Computed values

| Crystal | Symmetry | Functional | Mean linear thermal expansivity at T = 300 K from fully quasi-harmonic HSE06 phonons [10⁻⁶/K] | experiment |
|---|---|---|---|---|
| HfSiO4 | I4_1/amd | fully quasi-harmonic phonons in HSE06 (with r²SCAN's k-mesh correction) | 2.9 | linear thermal expansion coefficient = 3.6 10⁻⁶/K (298 to 1573 K, XRD) |